Calculations on tetragonal Ge4IrRu3Y2 in P-4m2, no. 115 with DFT-r2SCAN yield a density of states at the Fermi level of 0.41 per eV per atom.

With DFT-r2SCAN, we obtain for monoclinic C3La2MoW in Cm, no. 8 an E_f of -0.25 eV/atom.

With DFT-PBEsol, we obtain for trigonal NiPtSi in P3m1, no. 156 (+3.6% uniaxial strain parallel to [1-100]) a D(E) averaged from about 0.2 eV below to about 0.2 eV above E_F of 0.429 states/eV per atom, a Drude plasma energy ħω_p averaged over directions of 5.322 eV, an orientationally averaged ρλ figure of merit of 10.77 10⁻¹⁶ Ω m², a strain-induced change in total energy of 8.607 meV atom⁻¹ and a longitudinal stress in uniaxial tension (+) or compression (−) of 5.451 GPa.

With DFT-r2SCAN, we obtain for a (211)-oriented surface of tetragonal AlB2Mo2 in P4/mbm, no. 127 a surface energy of 2.93 J/m².

With r²SCAN+rVV10, we obtain for amorphous Ti0.52La0.48O1.76 (remark: a learned potential made the glass) a Cahill-Pohl minimum thermal conductivity at 300 K of 0.88 W/m·K, a high-T Cahill-Watson-Pohl minimum thermal conductivity of 0.98 W/m·K, a longitudinal acoustic velocity of 5.14 km/s and a transverse sound speed c_T of 2.51 km/s.

Calculations on cubic AcAlO3 in Pm-3m, no. 221 with DFT-HSE06 yield a magnetic moment per atom of 0.00 Bohr magnetons per atom.

Calculations on Zn2TeS in P-4m2 (at 300 K) with DFT-r2SCAN yield a cubic anharmonicity of the forces at classical thermal amplitudes as a percentage of the harmonic term of 21, a percentage contribution of four-phonon processes to the scattering of heat-carrying phonons of 18 and a coherence contribution to lattice thermal conductivity in percent of 1.

With DFT-PBEsol, we obtain for orthorhombic Mg2O4Zr in Pbam, no. 55 a static dielectric constant ε_0 of 18.9.

Calculations on InCuSe in R-3m with DFT-r2SCAN yield a mean atomic volume of 24.4 Å^3/atom. In the lab, InCuSe (F-43m) shows a volume of 16.16 Å³/atom (diffraction).

With r²SCAN+rVV10, we obtain for amorphous Se0.5Te0.45As0.05 (remark: a learned potential made the glass) a volumetric mass density of 5.11 g/cm³.

Calculations on hexagonal AuK3Na2P2 in P63/mmc, no. 194 with r²SCAN+rVV10 yield an average Bader charge of K of 0.73 e, an average Bader charge of Na of 0.79 e, an average Bader charge of Au of -0.73 e and an average Bader charge of P of -1.52 e.

Calculations on a (10-10)-oriented surface of hexagonal Ni3O8Zn2 in P63mc, no. 186 (terminated by a half-occupied layer of O, with O beneath) with r²SCAN+U yield a surface energy of 1.72 J/m².

With DFT-r2SCAN, we obtain for a (10-2)-oriented surface of monoclinic NdO4Ta in P21/c, no. 14 a surface energy of 1.12 J/m².

Calculations on monoclinic AuMgZn3 in P21/m, no. 11 with DFT-r2SCAN yield a width of the photon-energy range with hyperbolic dispersion of 0.00 eV and an average interband contribution to Im(ε) in the 800–2500 nm range of 65.

Calculations on orthorhombic AgCa3P in Pnma, no. 62 with r²SCAN+rVV10 yield an EFG V_zz (Ag) of 7.15 ×10²¹ V/m², an asymmetry parameter η of the Ag EFG tensor of 0.48, an EFG V_zz (P) of -1.18 ×10²¹ V/m² and an asymmetry parameter η of the P EFG tensor of 0.73.

With DFT-r2SCAN, we obtain for tetragonal As2ScZr in P4/mmm, no. 123 an E_f of -1.45 eV/atom.

Calculations on Mg(0001) on top of ScPtSb(110) with r²SCAN+rVV10 yield a shortest interatomic distance across the interface of 2.69 Å and an interface dipole barrier of 0.00748 eV.

With r²SCAN with HSE06 band edges, we obtain for Li on Zn's site in Mg2ZnSe2S in Cmc21 (in the growth that favours it most) (remark: further charges may be stable) a formation energy with the Fermi level at midgap of 0.09 eV.

Calculations on hexagonal CrFe3Nb2 in P63/mmc, no. 194 with DFT-r2SCAN (remark: doubtful) yield an elastic stiffness coefficient c13 of 82.36 GPa, an elastic stiffness coefficient c33 of 288.4 GPa, an elastic stiffness coefficient c44 of 82.69 GPa, a highest spin moment of any atom of 2.499 Bohr magnetons, an isotropic Poisson ratio (VRH) of 0.265 and a polycrystalline longitudinal elastic wave velocity v_l of 5.801 km/s.

Calculations on amorphous Si66Al34 oxynitride with 65% N with r²SCAN+rVV10 (remark: a learned potential made the glass) yield a harmonic phonon specific heat at 100 K of 0.186 J g⁻¹ K⁻¹, a harmonic phonon specific heat at 150 K of 0.345 J g⁻¹ K⁻¹, a harmonic phonon specific heat at 200 K of 0.490 J g⁻¹ K⁻¹, a harmonic phonon specific heat at 250 K of 0.615 J g⁻¹ K⁻¹, a harmonic phonon specific heat at 300 K of 0.720 J g⁻¹ K⁻¹ and a harmonic phonon specific heat at 400 K of 0.874 J g⁻¹ K⁻¹.

With r²SCAN+rVV10, we obtain for triclinic Bi2F12Hg4Ta in P1, no. 1 a mean atomic volume of 17.8 Å^3/atom.

With r²SCAN+U, we obtain for tetragonal EuRbSb in P4/nmm, no. 129 an average spin moment m_s per Eu site including the moments it induces of 6.96 Bohr magnetons.

With DFT-r2SCAN, we obtain for orthorhombic AgRu5Y6 in Immm, no. 71 a bare Drude plasma energy of 4.86 eV, an energy of the lowest plasmon mode of 11.14 eV, a LSPR quality factor −ε′/ε″ (λ = 633 nm) of 0.32, a solar absorptance at zero transmittance of 41 %, a light transmittance τ_v of a 10 nm layer of 37 % and a width of the photon-energy range with hyperbolic dispersion of 0.00 eV.

Calculations on tetragonal Ca2Cu3Ga4Pd in P-4m2, no. 115 with DFT-r2SCAN yield a Ca 3d partial density of states at the Fermi level per eV per Ca atom of 0.42, a Pd 4d partial density of states at the Fermi level per eV per Pd atom of 0.25, a Cu 3d partial density of states at the Fermi level per eV per Cu atom of 0.11, a Ga 4s partial density of states at the Fermi level per eV per Ga atom of 0.045 and a Ga 4p partial density of states at the Fermi level per eV per Ga atom of 0.56.

With DFT-r2SCAN, we obtain for YCuMgSe3 in P21/m a root mean square displacement (RMSD) of Mg along the crystallographic a axis at 298 K of 0.107 Å, a root-mean-square displacement of magnesium atoms along b at 298 K of 0.108 Å, a Mg c-axis RMS displacement at 298 K of 0.113 Å, a root mean square displacement (RMSD) of Se along the crystallographic a axis at 298 K of 0.095 Å, a root-mean-square displacement of selenium atoms along b at 298 K of 0.089 Å and a Se c-axis RMS displacement at 298 K of 0.094 Å.

Calculations on Cs2SnBr4I2 in I4/mmm with BEEF-vdW yield a VRH shear modulus G of 4.54 GPa, an E_VRH of 11.68 GPa, an elastic stiffness coefficient c11 of 15.79 GPa, an elastic stiffness coefficient c12 of 4.57 GPa and an elastic stiffness coefficient c13 of 7.31 GPa.

With r²SCAN+rVV10, we obtain for Cu2BeSiTe4 in I-4 a mean atomic volume of 24.8 Å^3/atom.

With GFN1-xTB (tight binding), we obtain for Ga4AlAs5 in I-4 a lowest Γ-point phonon frequency excluding acoustic modes (imaginary reported as negative) of 72.74 1/cm.

Calculations on tetragonal Ga3Ni12Pt in P4/mmm, no. 123 with r²SCAN + SOC yield a Pt orbital moment for magnetization along the a axis of 0.141 Bohr magnetons.

Calculations on orthorhombic Ba2P2Zn in Cmc21, no. 36 with DFT-HSE06 yield a calculated min. direct gap of 1.12 eV and a calculated electronic band gap E_g with SOC included of 0.65 eV.

Calculations on β-Er2O7Si2 with DFT-r2SCAN yield an electron Fröhlich coupling constant of 2.15, an electron polaron binding energy E_p of 156 meV, a polaron-renormalized electron effective mass of 0.77 m_0 and a mean polar LO phonon energy of 71 meV.

Calculations on TiAlN2(001) [rock salt (100)] on top of PdTe2(0001) with r²SCAN+rVV10 yield a work of separation of 1.54 J/m², a shortest interatomic distance across the interface of 2.80 Å and a work function of TiAlN2 minus that of PdTe2 of -3.21 eV.